Calculated properties

Compound; Symmetry; System; Method; Result; experiment
RuIr; P-6m2; -; PET-OMAD-S (machine-learned potential); "lowest optical phonon at the zone centre (negative if imaginary) 180.9 cm⁻¹; mean linear thermal expansion coefficient at 300 K 6.638 10⁻⁶/K; thermal expansion coefficient across the c axis at 300 K 5.565 10⁻⁶/K; thermal expansion coefficient along the c axis at 300 K 8.785 10⁻⁶/K; mean Grüneisen parameter at 300 K 2.469; heat capacity at constant pressure at 300 K 47.44 J/(mol K)"; -
AlB2-type ZrB2; -; at a pressure of 7.5 GPa; PET-OMAD-S (machine-learned potential); "lowest optical phonon at the zone centre (negative if imaginary) 462.3 cm⁻¹; mean linear thermal expansion coefficient at 300 K 5.577 10⁻⁶/K; thermal expansion coefficient across the c axis at 300 K 4.134 10⁻⁶/K; thermal expansion coefficient along the c axis at 300 K 8.462 10⁻⁶/K; mean Grüneisen parameter at 300 K 1.480; heat capacity at constant pressure at 300 K 48.60 J/(mol K)"; "ZrB2 (AlB2 type (C32), P6/mmm) at ambient pressure: linear thermal expansion coefficient 5.9 10⁻⁶/K (ceramic); ZrB2 (P6/mmm) at ambient pressure: linear thermal expansion coefficient 5.9 10⁻⁶/K (along c, 300 K, high-temperature X-ray powder diffraction), heat capacity 48.24 J/(mol K) (298.15 K, adiabatic calorimetry); ZrB2 (hexagonal, P6/mmm) at ambient pressure: linear thermal expansion coefficient 6.8 10⁻⁶/K (in the basal plane, 298 to 1273 K)"
Ir2P; Fm-3m; -; DFT-PBEsol; "lowest optical phonon at the zone centre (negative if imaginary) 184.7 cm⁻¹; mean linear thermal expansion coefficient at 300 K 7.128 10⁻⁶/K; mean Grüneisen parameter at 300 K 2.449; heat capacity at constant pressure at 300 K 69.36 J/(mol K); entropy at 298.15 K 90.81 J/(mol K)"; -
delafossite CuInO2; R-3m; -; DFT-PBEsol; "lowest optical phonon at the zone centre (negative if imaginary) 123.5 cm⁻¹; mean linear thermal expansion coefficient at 300 K 4.170 10⁻⁶/K; thermal expansion coefficient across the c axis at 300 K 4.992 10⁻⁶/K; thermal expansion coefficient along the c axis at 300 K 2.527 10⁻⁶/K; mean Grüneisen parameter at 300 K 0.645; heat capacity at constant pressure at 300 K 80.88 J/(mol K)"; -
antiperovskite Ca3NBi; Pm-3m; -; DFT-PBEsol; "lowest optical phonon at the zone centre (negative if imaginary) 101.1 cm⁻¹; mean linear thermal expansion coefficient at 300 K 13.13 10⁻⁶/K; mean Grüneisen parameter at 300 K 1.399; heat capacity at constant pressure at 300 K 116.00 J/(mol K); entropy at 298.15 K 158.95 J/(mol K)"; -
D022 TiAl3; -; at a pressure of 1.5 GPa; DFT-PBEsol; "lowest optical phonon at the zone centre (negative if imaginary) 206.9 cm⁻¹; mean linear thermal expansion coefficient at 300 K 9.981 10⁻⁶/K; thermal expansion coefficient across the c axis at 300 K 10.02 10⁻⁶/K; thermal expansion coefficient along the c axis at 300 K 9.897 10⁻⁶/K; mean Grüneisen parameter at 300 K 1.477; heat capacity at constant pressure at 300 K 89.36 J/(mol K)"; "TiAl3 (I4/mmm) at ambient pressure: linear thermal expansion coefficient 14 10⁻⁶/K; TiAl3 (I4/mmm) at ambient pressure: linear thermal expansion coefficient 10.65 10⁻⁶/K (293 to 1143 K), heat capacity 98.38 J/(mol K) (298 K)"
ZrRuNiSi2; I-4m2; -; DFT-PBEsol; "lowest optical phonon at the zone centre (negative if imaginary) 145.0 cm⁻¹; mean linear thermal expansion coefficient at 300 K 7.452 10⁻⁶/K; mean Grüneisen parameter at 300 K 1.727; heat capacity at constant pressure at 300 K 111.15 J/(mol K); entropy at 298.15 K 127.10 J/(mol K)"; -
Pt5AlP; P4/mmm; -; DFT-PBEsol; "lowest optical phonon at the zone centre (negative if imaginary) 69.14 cm⁻¹; mean linear thermal expansion coefficient at 300 K 9.677 10⁻⁶/K; mean Grüneisen parameter at 300 K 2.731; heat capacity at constant pressure at 300 K 169.05 J/(mol K); entropy at 298.15 K 253.26 J/(mol K)"; -
CuAu-ordered GaAlN2; P-4m2; -; DFT-PBEsol; "lowest optical phonon at the zone centre (negative if imaginary) 251.5 cm⁻¹; mean linear thermal expansion coefficient at 300 K 3.416 10⁻⁶/K; mean Grüneisen parameter at 300 K 0.795; heat capacity at constant pressure at 300 K 66.24 J/(mol K); entropy at 298.15 K 53.64 J/(mol K)"; -
GaAl2P3; I-4m2; -; DFT-PBEsol; "lowest optical phonon at the zone centre (negative if imaginary) 107.1 cm⁻¹; mean linear thermal expansion coefficient at 300 K 3.537 10⁻⁶/K; mean Grüneisen parameter at 300 K 0.532; heat capacity at constant pressure at 300 K 126.42 J/(mol K); entropy at 298.15 K 137.82 J/(mol K)"; -
AlB2-type HfB2; -; -; DFT-PBEsol; "lowest optical phonon at the zone centre (negative if imaginary) 450.2 cm⁻¹; mean linear thermal expansion coefficient at 300 K 4.686 10⁻⁶/K; thermal expansion coefficient across the c axis at 300 K 3.953 10⁻⁶/K; thermal expansion coefficient along the c axis at 300 K 6.153 10⁻⁶/K; mean Grüneisen parameter at 300 K 1.358; heat capacity at constant pressure at 300 K 48.39 J/(mol K)"; linear thermal expansion coefficient 5.73 10⁻⁶/K (hexagonal, ceramic), linear thermal expansion coefficient 6.39 10⁻⁶/K (polycrystal, in the basal plane, 298 to 1023 K, high-temperature X-ray diffraction), linear thermal expansion coefficient 6 10⁻⁶/K (along c, 300 K, high-temperature X-ray powder diffraction), heat capacity 49.45 J/(mol K) (AlB2 type)
SrAgTeF; P4/nmm; -; PET-OMAD-S (machine-learned potential); "lowest optical phonon at the zone centre (negative if imaginary) 52.84 cm⁻¹; mean linear thermal expansion coefficient at 300 K 19.84 10⁻⁶/K; mean Grüneisen parameter at 300 K 1.653; heat capacity at constant pressure at 300 K 98.80 J/(mol K); entropy at 298.15 K 166.68 J/(mol K)"; -
ordered Si0.5Sn0.5; Imm2; -; DFT-PBEsol; "lowest optical phonon at the zone centre (negative if imaginary) 61.94 cm⁻¹; mean linear thermal expansion coefficient at 300 K 3.820 10⁻⁶/K; mean Grüneisen parameter at 300 K 0.489; heat capacity at constant pressure at 300 K 22.46 J/(mol K); entropy at 298.15 K 32.20 J/(mol K)"; -
Pd2Cd3; P-3m1; -; DFT-PBEsol; "lowest optical phonon at the zone centre (negative if imaginary) 83.53 cm⁻¹; mean linear thermal expansion coefficient at 300 K 13.69 10⁻⁶/K; mean Grüneisen parameter at 300 K 1.981; heat capacity at constant pressure at 300 K 125.45 J/(mol K); entropy at 298.15 K 215.00 J/(mol K)"; -
sulvanite Cu3NbTe4; P-43m; -; DFT-PBEsol; "lowest optical phonon at the zone centre (negative if imaginary) 65.31 cm⁻¹; mean linear thermal expansion coefficient at 300 K 11.91 10⁻⁶/K; mean Grüneisen parameter at 300 K 0.825; heat capacity at constant pressure at 300 K 192.56 J/(mol K); entropy at 298.15 K 310.88 J/(mol K)"; -
HgAs2O6; P-31m; -; PET-OMAD-S (machine-learned potential); "lowest optical phonon at the zone centre (negative if imaginary) 103.0 cm⁻¹; mean linear thermal expansion coefficient at 300 K 7.108 10⁻⁶/K; mean Grüneisen parameter at 300 K 1.003; heat capacity at constant pressure at 300 K 164.34 J/(mol K); entropy at 298.15 K 171.63 J/(mol K)"; -
AlB2-type TiB2; P6/mmm; -; PET-OMAD-S (machine-learned potential); "lowest optical phonon at the zone centre (negative if imaginary) 503.5 cm⁻¹; mean linear thermal expansion coefficient at 300 K 5.741 10⁻⁶/K; thermal expansion coefficient across the c axis at 300 K 2.079 10⁻⁶/K; thermal expansion coefficient along the c axis at 300 K 13.07 10⁻⁶/K; mean Grüneisen parameter at 300 K 1.415; heat capacity at constant pressure at 300 K 44.43 J/(mol K)"; linear thermal expansion coefficient 8.1 10⁻⁶/K (298 to 1573 K), linear thermal expansion coefficient 6.63 10⁻⁶/K (polycrystal, in the basal plane, 298 to 1023 K, high-temperature X-ray diffraction), linear thermal expansion coefficient 8.5 10⁻⁶/K (along c, 300 K, high-temperature X-ray powder diffraction), heat capacity 44.3 J/(mol K) (298 K)
ordered Sc0.25Ga0.5Al0.25N; Cmmm; -; PET-OMAD-S (machine-learned potential); "lowest optical phonon at the zone centre (negative if imaginary) 141.7 cm⁻¹; mean linear thermal expansion coefficient at 300 K 10.51 10⁻⁶/K; mean Grüneisen parameter at 300 K 2.068; heat capacity at constant pressure at 300 K 39.10 J/(mol K); entropy at 298.15 K 34.74 J/(mol K)"; -
wurtzite ZnS; -; -; DFT-PBEsol; "lowest optical phonon at the zone centre (negative if imaginary) 69.06 cm⁻¹; mean linear thermal expansion coefficient at 300 K 6.463 10⁻⁶/K; thermal expansion coefficient across the c axis at 300 K 6.775 10⁻⁶/K; thermal expansion coefficient along the c axis at 300 K 5.840 10⁻⁶/K; mean Grüneisen parameter at 300 K 0.786; heat capacity at constant pressure at 300 K 45.20 J/(mol K)"; "linear thermal expansion coefficient 6.2 10⁻⁶/K (wurtzite 2H, 298 K, average coefficient); ZnS (phase not stated): Grüneisen parameter 0.63 (298 K); ZnS (zincblende, F-43m): heat capacity 46.72 J/(mol K) (273 to 373 K)"
LiRuGa2; Fm-3m; -; PET-OMAD-S (machine-learned potential); "lowest optical phonon at the zone centre (negative if imaginary) 166.6 cm⁻¹; mean linear thermal expansion coefficient at 300 K 14.83 10⁻⁶/K; mean Grüneisen parameter at 300 K 1.871; heat capacity at constant pressure at 300 K 92.72 J/(mol K); entropy at 298.15 K 125.60 J/(mol K)"; -
antifluorite Mg2Ge; Fm-3m; -; PET-OMAD-S (machine-learned potential); "lowest optical phonon at the zone centre (negative if imaginary) 209.8 cm⁻¹; mean linear thermal expansion coefficient at 300 K 20.59 10⁻⁶/K; mean Grüneisen parameter at 300 K 1.677; heat capacity at constant pressure at 300 K 71.82 J/(mol K); entropy at 298.15 K 91.77 J/(mol K)"; linear thermal expansion coefficient 15 10⁻⁶/K (300 K, quoted from Chung et al.), Grüneisen parameter 1.38 (high-temperature value, thermal expansion), heat capacity 69.62 J/(mol K) (300 K), standard entropy 86.7 J/(mol K) (298 K)
ordered Sn0.25Si0.75; P-4m2; -; PET-OMAD-S (machine-learned potential); "lowest optical phonon at the zone centre (negative if imaginary) 84.42 cm⁻¹; mean linear thermal expansion coefficient at 300 K 3.249 10⁻⁶/K; mean Grüneisen parameter at 300 K 0.452; heat capacity at constant pressure at 300 K 21.46 J/(mol K); entropy at 298.15 K 26.59 J/(mol K)"; -
beta-HGaO2; Pmn21; -; DFT-PBEsol; "lowest optical phonon at the zone centre (negative if imaginary) 150.7 cm⁻¹; mean linear thermal expansion coefficient at 300 K 8.328 10⁻⁶/K; mean Grüneisen parameter at 300 K 1.306; heat capacity at constant pressure at 300 K 58.64 J/(mol K); entropy at 298.15 K 49.56 J/(mol K)"; HGaO2 (Pnma): standard entropy 51.6 J/(mol K) (298.15 K, low-temperature heat capacity calorimetry)
LiYTe2; R-3m; -; PET-OMAD-S (machine-learned potential); "lowest optical phonon at the zone centre (negative if imaginary) 93.43 cm⁻¹; mean linear thermal expansion coefficient at 300 K 20.97 10⁻⁶/K; thermal expansion coefficient across the c axis at 300 K 20.30 10⁻⁶/K; thermal expansion coefficient along the c axis at 300 K 22.30 10⁻⁶/K; mean Grüneisen parameter at 300 K 1.291; heat capacity at constant pressure at 300 K 98.72 J/(mol K)"; -
AuPd2In; P-3m1; -; PET-OMAD-S (machine-learned potential); "lowest optical phonon at the zone centre (negative if imaginary) 66.28 cm⁻¹; mean linear thermal expansion coefficient at 300 K 15.33 10⁻⁶/K; thermal expansion coefficient across the c axis at 300 K 25.88 10⁻⁶/K; thermal expansion coefficient along the c axis at 300 K -5.765 10⁻⁶/K; mean Grüneisen parameter at 300 K 2.618; heat capacity at constant pressure at 300 K 100.20 J/(mol K)"; -
TaMo2; I4/mmm; -; PET-OMAD-S (machine-learned potential); "lowest optical phonon at the zone centre (negative if imaginary) 160.7 cm⁻¹; mean linear thermal expansion coefficient at 300 K 5.276 10⁻⁶/K; thermal expansion coefficient across the c axis at 300 K 5.003 10⁻⁶/K; thermal expansion coefficient along the c axis at 300 K 5.821 10⁻⁶/K; mean Grüneisen parameter at 300 K 1.531; heat capacity at constant pressure at 300 K 70.68 J/(mol K)"; -
CaGaSiH; P3m1; -; DFT-PBEsol; "lowest optical phonon at the zone centre (negative if imaginary) 160.4 cm⁻¹; mean linear thermal expansion coefficient at 300 K 14.40 10⁻⁶/K; thermal expansion coefficient across the c axis at 300 K 9.136 10⁻⁶/K; thermal expansion coefficient along the c axis at 300 K 24.92 10⁻⁶/K; mean Grüneisen parameter at 300 K 1.222; heat capacity at constant pressure at 300 K 76.08 J/(mol K)"; -
LiPt; P-6m2; -; DFT-PBEsol; "lowest optical phonon at the zone centre (negative if imaginary) 203.3 cm⁻¹; mean linear thermal expansion coefficient at 300 K 11.93 10⁻⁶/K; thermal expansion coefficient across the c axis at 300 K 7.998 10⁻⁶/K; thermal expansion coefficient along the c axis at 300 K 19.80 10⁻⁶/K; mean Grüneisen parameter at 300 K 1.588; heat capacity at constant pressure at 300 K 44.70 J/(mol K)"; -
LiYSe2; R-3m; -; PET-OMAD-S (machine-learned potential); "lowest optical phonon at the zone centre (negative if imaginary) 127.7 cm⁻¹; mean linear thermal expansion coefficient at 300 K 30.21 10⁻⁶/K; thermal expansion coefficient across the c axis at 300 K 26.98 10⁻⁶/K; thermal expansion coefficient along the c axis at 300 K 36.69 10⁻⁶/K; mean Grüneisen parameter at 300 K 2.174; heat capacity at constant pressure at 300 K 100.72 J/(mol K)"; -
hcp Sc; P6_3/mmc; -; PET-OMAD-S (machine-learned potential); "lowest optical phonon at the zone centre (negative if imaginary) 135.3 cm⁻¹; mean linear thermal expansion coefficient at 300 K 8.460 10⁻⁶/K; mean Grüneisen parameter at 300 K 0.733; heat capacity at constant pressure at 300 K 23.98 J/(mol K); entropy at 298.15 K 34.72 J/(mol K)"; linear thermal expansion coefficient 10.26 10⁻⁶/K (hcp (α), 298 K, average over directions), Grüneisen parameter 1.16 (hcp (α), 298 K), heat capacity 25.1 J/(mol K) (273 to 373 K, mean over 0-100 C), standard entropy 34.78 J/(mol K) (298 K)
delafossite LaCuO2; -; -; DFT-PBEsol; "lowest optical phonon at the zone centre (negative if imaginary) 112.8 cm⁻¹; mean linear thermal expansion coefficient at 300 K 2.566 10⁻⁶/K; mean Grüneisen parameter at 300 K 0.426; heat capacity at constant pressure at 300 K 84.08 J/(mol K); entropy at 298.15 K 110.40 J/(mol K)"; -
HfAu2Al; Fm-3m; -; DFT-PBEsol; "lowest optical phonon at the zone centre (negative if imaginary) 83.41 cm⁻¹; mean linear thermal expansion coefficient at 300 K 11.39 10⁻⁶/K; mean Grüneisen parameter at 300 K 2.360; heat capacity at constant pressure at 300 K 99.68 J/(mol K); entropy at 298.15 K 188.76 J/(mol K)"; -